Au5Al [Cmmm] by hybrid DFT (HSE06) => lowest optical phonon at the zone centre (negative if imaginary) 51.48 cm⁻¹
AlCaLaZn [F4̄3m] by DFT (r2SCAN) => permittivity at 633 nm (ε1) 1.0, permittivity at 633 nm (ε2) 27
CdCl₆Li₂Sr [C2/c] by r²SCAN+rVV10 => energy above hull 63 meV/atom, cohesive energy 3.53 eV/atom, density 2.85 g/cm³
Br₅ClTcTl₂ [I4mm] by r²SCAN + spin-orbit coupling => orbital moments (spins along c, Cl) 0.000 μB, orbital moments (spins along a, Cl) 0.002 μB
Ag₃AuBa₂Sn₄ [P4̄m2] by revTPSS => calculated band gap 0.00 eV
Pd3Te8 [R-3], (10-11) surface, slab: large by RPBE => adsorption energy of H by RPBE 0.40 eV, adsorption energy of O by RPBE 1.81 eV, adsorption energy of H less that of O by RPBE -1.41 eV
C18H12N2Se2 [P-1], at 4 GPa by HSE06+D3(BJ) => calculated band gap 0.00 eV
Ti3SeO5 [P31m] by GFN1-xTB (tight binding) (remark: doubtful: it relaxed to a cell whose proportions differ from the given one's by over 8%; without LO-TO splitting) => highest zone-center phonon frequency 529 cm-1
AlGa₄Pd [I4/mcm], Cd(Al), 12.5% Cd by DFT (PBEsol) => density of states within about 0.4 eV of the Fermi level 0.267 states/eV per atom
B₂Rh₃Sr [P6/mmm] by DFT (r2SCAN) => states at the Fermi level per eV per atom of its element (Sr 4d) 0.099, states at the Fermi level per eV per atom of its element (Rh 4d) 0.23, states at the Fermi level per eV per atom of its element (B 2p) 0.13
C₂Mo₄PZn [P6̄m2] by DFT (r2SCAN) => density of states within about 0.2 eV of the Fermi level 0.446 states/eV per atom
chalcopyrite AgInS₂ by BLYP => volume 27.0 Å³/atom; vs expt.: volume 24.16 Å³/atom (diffraction)
Ge₂Hf₂Zn [C2/m] by DFT (r2SCAN) => states at the Fermi level per eV per atom of its element (Hf 5d) 0.42, states at the Fermi level per eV per atom of its element (Zn 3d) 0.008, states at the Fermi level per eV per atom of its element (Ge 4s) 0.012, states at the Fermi level per eV per atom of its element (Ge 4p) 0.055
AgCaO₄P [I4̄] by DFT (PBEsol) => hole mass (harmonic mean over directions) 4.670 m_e, shear modulus (Hill average) 7.70 GPa, Young's modulus (Hill average) 22.16 GPa, elastic constant C11 83.08 GPa, elastic constant C12 57.96 GPa
CdHg₂SSe₂ [Cmc2₁] by r²SCAN + spin-orbit coupling (remark: The undoped crystal's own electrons and holes change the coefficient by 10 μV/K or more up to 10¹⁹ per cm³ at 300 K, up to 10¹⁹ at 600 K and up to 10²⁰ at 900 K, and the second set's often at heavier doping and lower temperature too. Those values, of which some even have their sign reversed, hang on the gap, and on giving electrons and holes the same relaxation time. r2SCAN usually makes a gap too narrow. HSE06 gives these bands a gap of 0.54 eV) => undoped Seebeck coefficient with scattering by density of states (300 K) -93 μV/K, undoped Seebeck coefficient with scattering by density of states (600 K) -48 μV/K, undoped Seebeck coefficient with scattering by density of states (900 K) -39 μV/K
FeGaNd₃S₇ [P6₃] by DFT (r2SCAN) => highest mode slope 7.1 cm-1/GPa, highest mode Gruneisen parameter 1.16, least Gruneisen parameter of modes from 50 cm-1 0.2, bulk modulus 62 GPa
Mo₅Si₆V₅ [Amm2] by DFT (r2SCAN) => states at the Fermi level 0.71 per eV per atom
AsCdGaS [R3m] by DFT (r2SCAN) => hole mass (harmonic mean over directions) 0.148 m_e
half-Heusler TbNiSb [F-43m], (100) surface, ending in TbSb over Ni, from the bulk band edges by DFT (r2SCAN) (remark: 4f levels left out) => surface ionization energy 3.48 eV
N₆Sr₅Ti₂ [C2/c] by DFT (r2SCAN) => net magnetic moment 0.00 μB/atom
GaTa₆W₅ [Immm] by DFT (r2SCAN) => shear modulus 95.0 GPa, Young's modulus 252 GPa, Poisson ratio 0.33, density 17.1 g/cm³, hydrostatic bulk modulus 243 GPa, universal anisotropy index 0.01
La2Ni3RhSi4 [P-4m2] by DFT (r2SCAN) => elastic constant (C11) 234 GPa, elastic constant (C12) 69.1 GPa, elastic constant (C13) 102 GPa, elastic constant (C33) 185 GPa, elastic constant (C44) 97.0 GPa, elastic constant (C66) 47.9 GPa
MgPd₃Zn₃ [R3̄m] by DFT (r2SCAN) => interband ε2 (3 eV) 6.9, interband ε2 (5 eV) 5.2
ordered W₀.₅Mo₀.₅ [Fd3̄m], at 600 K by DFT (r2SCAN) => cubic forces at classical thermal displacements percent of harmonic 12, four phonon percent of heat carrying phonons scattering 11, tunnelling percent of conductivity 1
HoRh₂ [Fd3̄m] by r²SCAN+D3 => volume 17.1 Å³/atom; vs expt.: volume 17.06 Å³/atom (diffraction)
Ag₅Ba₂Ga₄ [Fmmm] by DFT (r2SCAN) => resistivity times mean free path along worst axis 22.8 ×10⁻¹⁶ Ω m²
Ca₂Cu(AsO₄)₂·2H₂O [P2₁/c] by DFT (r2SCAN) => magnetisation 0.057 T
LaAg2GaGe [P4/nmm] by DFT (r2SCAN) => resistivity times mean free path along worst axis 24.4 ×10⁻¹⁶ Ω m²
Ba₃In₂Sr₃Zn [P6̄2m] by DFT (r2SCAN) => states at the Fermi level per eV per atom of its element (Ba 5d) 1.08, states at the Fermi level per eV per atom of its element (Sr 4d) 0.54, states at the Fermi level per eV per atom of its element (Zn 3d) 0.005, states at the Fermi level per eV per atom of its element (In 5s) 0.018, states at the Fermi level per eV per atom of its element (In 5p) 1.08
MnFe5PtCo [Amm2] by PBEsol+DMFT => largest lasting moment of a d shell in the paramagnet 3.452 μB, largest instantaneous moment of a d shell 3.635 μB
Au₂Y₃ [P4/mbm] by PBEsol + spin-orbit coupling => resistivity rise at 300 K 0.34 % per K, resistivity at 77 K 49 μΩ cm, resistivity of 8nm wire along best of three axes at 300 K 150 μΩ cm, current weighted mean free path at 300 K 1.5 nm, Drude lifetime at 300 K 8.3 fs, electronic thermal conductivity by Wiedemann Franz at 300 K 3.2 W/(m K)
PtRu₃Sc₄ [R3̄m] by DFT (r2SCAN) => states at the Fermi level 0.47 per eV per atom